Formula	Symmetry	experiment	Method	Result
TiPd7	I4/mmm, #139	-	DFT-r2SCAN	shear modulus μ 66.8 GPa; tensile modulus 179 GPa; Poisson ratio 0.34; crystal density 11.1 g/cm³; bulk modulus (K) 187 GPa; Ranganathan–Ostoja-Starzewski anisotropy index 1.2
CrN	Immm, #71	CrN (Pnma): bulk modulus 243 GPa (zero-pressure modulus from compression)	DFT-r2SCAN	bulk modulus B 267 GPa